First-principles data

yttrium thiophosphate (I4_1/acd, No. 142), (101) slab, top layer 3 S, then Y2S2 and 2 S / r2SCAN / surface energy per unit area 0.26 J/m^2
clinoenstatite (magnesium metasilicate), native magnesium interstitial / r²SCAN with HSE06 band edges (remark: further charges may be stable) / (+2/0) CTL above the VBM 5.21 eV / (+2/0) CTL below the CBM 1.51 eV
SrYSi4N7 (P6_3mc, No. 186), (11-20) slab, top layer N (out of SiN2), then SiN (out of SiN2) and SrYSi2N3, from the bulk band edges / HSE06 / E_vac − E_CBM 2.45 eV
ordered Hf0.5Zr0.5O2 (Pc, No. 7), hafnium-site magnesium adjacent to hafnium-site lanthanum, ordered alloy structure / HSE06 (remark: the host may rearrange around La_Hf–Mg_Hf(+1)) / (+1/0) CTL above the VBM 0.57 eV / (+1/0) CTL below the CBM 5.01 eV
yttrium iridium germanide (Y4Ir3Ge) (Pmm2, No. 25) / r2SCAN / occupation n_4p per Ge atom 3.1 / DOS-weighted average of E − EF over occupied Ge 4p states -2.70 eV
Hf(P2S6)2 (I4_1/a, No. 88) / r²SCAN shifted to the HSE06 gap / refractive index at 589 nm (E ⊥ c) 2.43 / RI at 589 nm (along c) 2.73
scandia (R-3, No. 148) / r2SCAN / formation energy relative to the convex hull 97 meV per atom / cohesive energy per atom 7.08 eV per atom / calculated density 3.72 g cm⁻³ [measured: Sc2O3 (Ia-3): cohesive energy 7.03 eV per atom (with the zero-point motion left in, extrapolated to 0 K, from enthalpies of formation and atomisation), density 3.88 g/cm³]
nickel antimonide (Ni7Sb3) (C2/m, No. 12) / r2SCAN / Ni-3d N(EF) per eV per Ni atom 0.69 / Sb-5s N(EF) per eV per Sb atom 0.052 / Sb-5p N(EF) per eV per Sb atom 0.36
Ba3Ag3In2 (Cmcm) / r2SCAN / NN Ag–In separation 2.89 angstrom / NN Ba–Ag separation 3.43 angstrom
yttrium(III) sulfate (Pbcn, No. 60) / r2SCAN / CBM effective mass 4.30 m0
MnGaAl2 intermetallic (I4/mmm, No. 139) / r2SCAN / ΔEf -0.17 eV per atom
wurtzite-derived beryllium silicon nitride, beryllium-site lithium / r²SCAN with HSE06 band edges (remark: further charges may be stable) / (0/−1) CTL above the VBM 1.26 eV / (0/−1) CTL below the CBM 5.24 eV
Gd2(CN2)NI (Cmmm, No. 65) / r2SCAN / calculated Eg 1.96 eV
β-zirconium nitride bromide, nitrogen-site carbon, under the most favorable growth conditions for the defect / r²SCAN+rVV10 with HSE06 band edges (remark: further charges may be stable) / defect formation energy at mid-gap 1.66 eV
bismuth(0001)/Ti-terminated titanium tin carbide (0001) (211 MAX structure) interface / r²SCAN+rVV10 / work of separation 1.83 J/m^2 / θc 0 degrees / interfacial separation 2.43 angstrom
A7 phosphorus, temp. 300 K / r²SCAN+rVV10 / upper cut-off frequency enclosing 50% of the integrated spectral thermal conductivity κ(ω) 145 cm⁻¹ / upper cut-off frequency enclosing 90% of the integrated spectral thermal conductivity κ(ω) 244 cm⁻¹
C26H24CoF2N8O10 (P-1, No. 2) / r²SCAN+rVV10 / occupation n_3d per Co atom 7.2 / DOS-weighted average of E − E_VBM over occupied Co 3d states -1.77 eV / occupation n_2p per C atom 2.4 / DOS-weighted average of E − E_VBM over occupied C 2p states -6.39 eV / occupation n_2p per O atom 4.8 / DOS-weighted average of E − E_VBM over occupied O 2p states -4.91 eV
TiGeMoO6 (P-31c, No. 163), temp. 300 K / r²SCAN+U / median mean free path of heat-carrying phonons 31 nm / median heat-carrier speed 3.9 km s⁻¹ / median lifetime of the phonons responsible for heat conduction 6.8 ps
titanium copper nitride (Ti4CuN2) (Cmcm, No. 63) / r2SCAN / Vzz at the Cu nucleus -3.62 ×10²¹ V/m² / asymmetry parameter of the electric field gradient at Cu 0.68 / abs(CQ) for Cu 19.2 MHz / highest Cu NQR frequency 10.3 MHz / Vzz at the N nucleus -0.22 ×10²¹ V/m² / asymmetry parameter of the electric field gradient at N 0.44
iron germanide (Fe13Ge2) (P-1, No. 2) / r2SCAN / average Bader charge of Fe 0.06 e / average Bader charge of Ge -0.41 e
Ba2AuSb (Fm-3m) / LDA / calculated lowest direct band-gap energy E_dir 0.787 eV
CuIn4AlS8 (P-42m) / TASK / CBM effective mass 0.28 m0
ordered Mg0.75Zn0.25O (Pmn2_1, No. 31) / HSE06 / mean atomic volume 11.8 A^3/atom
Cu2GeS3 (Imm2), Sb substituting for S (next to 3 Cu and 1 Ge), 1 in 15 / MS-PBEl / density of states N(E) averaged over approximately EF ± 0.4 eV 0.207 states/eV per atom
sodium lanthanum niobium oxide (NaLaNb2O7) (I-4m2, No. 119) / derived from the RPA on formation and cohesion (on r²SCAN's orbitals) / random-phase approximation (RPA) formation energy E_f normalized per O atom -4.67 eV
nickel plutonium oxide (Ni2PuO6) (Pnnm, No. 58) / r²SCAN+U / NN Pu–O separation 1.94 angstrom / NN Ni–O separation 1.97 angstrom
zinc palladium oxide (Zn2PdO4) (Imma, No. 74) / r²SCAN+SOC (remark: The undoped crystal's own electrons and holes change the coefficient by 10 μV/K or more up to 10¹⁸ per cm³ at 300 K, up to 10²⁰ at 600 K and up to 10²⁰ at 900 K, and the second set's often at heavier doping and lower temperature too. Those values, of which some even have their sign reversed, hang on the gap, and on giving electrons and holes the same relaxation time. r2SCAN usually makes a gap too narrow. HSE06 gives these bands a gap of 1.53 eV) / ratio of electrical conductivity to relaxation time at 300 K without doping 0.014 ×10¹⁸ per Ω m s / ratio of electrical conductivity to relaxation time at 600 K without doping 0.52 ×10¹⁸ per Ω m s / ratio of electrical conductivity to relaxation time at 900 K without doping 2.3 ×10¹⁸ per Ω m s
m-hafnia, fluorine interstitial adjacent to hafnium-site lutetium / HSE06 (remark: Lu_Hf–F_i can rearrange into a lower defect; F_i can rearrange into a lower defect) / pair binding energy (positive if bound) for Lu_Hf^{-1} + F_i^{-1} → (Lu_Hf–F_i)^{-2} 0.12 eV
yttrium tungsten nitride (YWN3) (Ama2, No. 40) / r²SCAN+SOC / undoped a-axis Seebeck coefficient at 900 K 66 uV/K / Seebeck coefficient along b at zero doping and T = 900 K 960 uV/K / undoped c-axis Seebeck coefficient at 900 K -1028 uV/K
Ce3CI5 (P-1, No. 2), (011) slab, top layer I, then I, I, Ce, Ce and CeI / r2SCAN / surface energy per unit area 0.09 J/m^2
PtS2 (C2/m) / rVV10 / lattice parameter along the a axis 6.252 angstrom / b 3.609 angstrom / cell length c 10.72 angstrom / calculated density 7.256 g cm⁻³ / average nearest-neighbor distance ⟨dNN⟩ 2.430 angstrom / S–neighbour distance averaged over the 3 closest atoms 2.431 angstrom [measured: PtS2 (P-3m1): density 7.66 g/cm³ (298 K)]
zinc vanadium oxide (ZnV3O7) (Pnma, No. 62) / r²SCAN+U / formation energy relative to the convex hull 40 meV per atom / calculated density 4.09 g cm⁻³